{"formula": "Pr2MgGe2 (P4/mbm, Z = 2, diffraction)", "source": "measured", "conventional cell volume [Å³]": 244.2}
{"formula": "Cr2(SO4)3 (hexagonal, R-3, hexagonal axes, 102 atoms per cell)", "source": "measured", "conventional cell volume [Å³]": 1257}
{"formula": "BaY2CuO5 (Pnma, Z = 4, 293 K, diffraction)", "source": "measured", "conventional cell volume [Å³]": 491.2}
{"formula": "CsSm2Ag3Te5 (Cmcm, Z = 4, 293 K, diffraction)", "source": "measured", "conventional cell volume [Å³]": 1388}
{"formula": "NpGa2 (P6/mmm, Z = 1)", "source": "measured", "conventional cell volume [Å³]": 64.05}
{"formula": "Ti3Al (D0_19, P63/mmc, 8 atoms per cell, powder, 25.5 at.% Al, X-ray diffraction)", "source": "measured", "conventional cell volume [Å³]": 135.1}
{"formula": "Ba3La2C5O15F2 (C2/m, Z = 4, diffraction)", "source": "measured", "conventional cell volume [Å³]": 1453}
{"formula": "AuPb2 (C16, I4/mcm, Z = 4)", "source": "measured", "conventional cell volume [Å³]": 304.7}